Simulation summary

Q: What does r2SCAN+rVV10 give for rhombohedral Ag₃Co₂ [R3̄m]?
A: The cell volume per atom is 15 Å³ per atom.

Task: estimate the SOGGA11 result for tetragonal RuV [P4/nmm].
Answer: cell volume per atom 14 Å³ per atom
Experimentally, RuV (Pm-3m) has a volume of 13.50 Å³/atom (diffraction).

Q: What does r2SCAN+U give for rhombohedral PtFeO₂ [R3̄m]?
A: The cell volume per atom is 12 Å³ per atom.

Task: estimate the DFT-r2SCAN result for cubic In₂Cu [Fm3̄m].
Answer: cell volume per atom 21 Å³ per atom

Task: estimate the DFT-r2SCAN result for tetragonal AlCa₂LiSe₄ [I4̄].
Answer: cell volume per atom 29 Å³ per atom

Q: What does DFT-PBEsol give for cubic Al₂Ru [Fm3̄m]?
A: The cell volume per atom is 16 Å³ per atom.

Task: estimate the DFT-r2SCAN result for rhombohedral Ga₈Pd₃Ce [R3̄m].
Answer: cell volume per atom 17 Å³ per atom
Experiment gives it a volume of 17.00 Å³/atom (293 K, diffraction).

Q: What does r2SCAN+rVV10 give for monoclinic ordered Sr₀.₅Ca₂.₅Sb₂ [C2/m]?
A: The cell volume per atom is 34 Å³ per atom.

Task: estimate the DFT-PBEsol result for CdZn3S3Te [P3m1] (at 1 GPa).
Answer: cell volume per atom 22 Å³ per atom

Q: What does DFT-r2SCAN give for orthorhombic Be₂GeO₄ [Pnma]?
A: The cell volume per atom is 9 Å³ per atom.

Task: estimate the r2SCAN+rVV10 result for tetragonal TiLi₂Na₂Se₄ [I4̄2m].
Answer: cell volume per atom 27 Å³ per atom

Q: What does DFT-PBEsol give for cubic InIr₆HfB [F4̄3m]?
A: The cell volume per atom is 14 Å³ per atom.